Calculated properties

When tetragonal Ba$_2$RhAuN (#123) is calculated with DFT (PBEsol), the compression modulus is 69 GPa.
We ran r2SCAN meta-GGA on hafnium nickel tin half-Heusler and found that its compression modulus is 138 GPa.
When orthorhombic CuCo$_3$Sn$_2$S$_8$ (#44) is calculated with r2SCAN meta-GGA, the compression modulus is 90 GPa.
When V6FeAl (Pm-3) is calculated with r2SCAN meta-GGA, the compression modulus is 170 GPa.
When cubic Hf$_6$Zr$_2$N (#225) is calculated with r2SCAN meta-GGA, the compression modulus is 116 GPa.
We ran DFT (PBEsol) on orthorhombic CaAg$_2$GeS$_4$ (#23) and found that its compression modulus is 49 GPa.
When tetragonal CoFeRhS$_4$ (#91) is calculated with r2SCAN meta-GGA, the compression modulus is 86 GPa.
We ran r2SCAN meta-GGA on tetragonal NiRhIrPt (#99) and found that its compression modulus is 271 GPa.
We ran r2SCAN meta-GGA on MgPt6Al5 (C2/m) and found that its compression modulus is 187 GPa.
We ran r2SCAN meta-GGA on cubic NbCo$_4$Rh (#216) and found that its compression modulus is 224 GPa.
When monoclinic ordered In$_{0.5}$Al$_{0.5}$S (#12) is calculated with r2SCAN+rVV10, the compression modulus is 25 GPa.
We ran DFT (PBEsol) on orthorhombic IrRhSn (#62) and found that its compression modulus is 227 GPa.
When monoclinic Ba$_2$Zn(PO$_4$)$_2$ (#12) is calculated with r2SCAN meta-GGA, the compression modulus is 67 GPa.
When trigonal YbAl$_2$Si$_2$ (#164) is calculated with r2SCAN meta-GGA, the compression modulus is 70 GPa.
When tetragonal Mn$_3$Co (#123) is calculated with r2SCAN meta-GGA, the compression modulus is 105 GPa.
When orthorhombic Gd(SO$_4$)F (gadolinium fluoride sulfate) (#62) is calculated with r2SCAN meta-GGA, the compression modulus is 103 GPa.
When tetragonal Mg$_2$GdCu (#139) (at the lattice parameters of Mg$_2$GdAg) is calculated with MACE-MPA-0 (machine-learned potential), the compression modulus is 37 GPa.
We ran PET-MAD-S 1.6 (machine-learned potential) on Rb2InAuH6 (I4/mmm) and found that its compression modulus is 31 GPa.
When trigonal KBa$_2$PCl$_2$ (#164) is calculated with r2SCAN+rVV10, the compression modulus is 27 GPa.
When Ni3InGa2 (P212121) is calculated with DFT (PBEsol), the compression modulus is 148 GPa.
We ran PET-MAD-S 1.6 (machine-learned potential) on trigonal LaYCu$_2$Ge$_2$ (#164) and found that its compression modulus is 80 GPa.
When monoclinic LuTh$_3$Cr$_8$Al$_6$C$_6$ (#8) is calculated with r2SCAN meta-GGA, the compression modulus is 123 GPa.
When orthorhombic Sc$_4$GeS$_2$ (#63) is calculated with r2SCAN meta-GGA, the compression modulus is 95 GPa.
When monoclinic V$_5$Se$_4$ (#12) is calculated with r2SCAN meta-GGA, the compression modulus is 61 GPa.
We ran r2SCAN+rVV10 on bismuthinite (bismuth sulfide) (#62) and found that its compression modulus is 36 GPa. As measured, it has a bulk modulus of 38.9 GPa (powder, pressure-volume equation of state).
When La4AsPTe2 (P2/m) is calculated with r2SCAN+rVV10, the compression modulus is 67 GPa.
We ran r2SCAN meta-GGA on cubic Sr$_4$Au (#221) and found that its compression modulus is 19 GPa.
When tetragonal IrPtZn$_2$ (#123) is calculated with r2SCAN meta-GGA, the compression modulus is 216 GPa.
When Pd2Te (Cmc21) is calculated with r2SCAN meta-GGA, the compression modulus is 119 GPa.
When monoclinic AgCdGaTe$_3$ (#9) is calculated with r2SCAN+rVV10, the compression modulus is 46 GPa.
When C15 CaAl$_2$ is calculated with r2SCAN meta-GGA, the compression modulus is 62 GPa. In experiments on it, the bulk modulus is 47 GPa.
When rhombohedral Ba$_9$Sc$_2$Si$_6$O$_{24}$ (#148) is calculated with r2SCAN meta-GGA, the compression modulus is 90 GPa.